Computed values

compound  space group  experimental value  theory  finite-temperature volume V at 300 K (DFT-PBEsol, vibrations included) [Å³/atom]
PrMgAu2  P63/mmc, hexagonal  -  PBEsol, at 300 K with vibrations  22.36
La2ThBe3Si3  P63/mmc, hexagonal  -  PBEsol, at 300 K with vibrations  19.53
ThRu2SiC  Cmcm, orthorhombic  -  PBEsol, at 300 K with vibrations  15.58
Pt3Ga7  Im-3m, cubic  -  PBEsol, at 300 K with vibrations  17.01
scheelite-type SmAsO4  -  -  PBEsol, at 300 K with vibrations  12.28
Li4MgP2  R3m, rhombohedral  -  PBEsol, at 300 K with vibrations  15.34
NbW3  P4/mmm, tetragonal  -  PBEsol, at 300 K with vibrations  16.15
ordered Cs0.5Li0.5Cl  P4/nmm, tetragonal  -  PBEsol, at 300 K with vibrations  28.72
BaOs4Sb12  Im-3, cubic  -  PBEsol, at 300 K with vibrations  24.15
ScAuAl  P-62c, hexagonal  -  PBEsol, at 300 K with vibrations  18.24
beta-ThSi2  -  volume 19.35 Å³/atom (diffraction)  PBEsol, at 300 K with vibrations  20.14
SrCaPb  Pnma, orthorhombic  volume 35.84 Å³/atom (diffraction)  PBEsol, at 300 K with vibrations  35.21
Gd3B2N4  Immm  -  PBEsol, at 300 K with vibrations  12.17
HoPd2Ge2  P4/nmm, tetragonal  HoPd2Ge2 (I4/mmm): volume 17.78 Å³/atom (diffraction)  PBEsol, at 300 K with vibrations  17.99
Ru2Be3  P4/mbm, tetragonal  -  PBEsol, at 300 K with vibrations  9.93
ZnPd2AuO6  Cmmm, orthorhombic  -  PBEsol, at 300 K with vibrations  11.41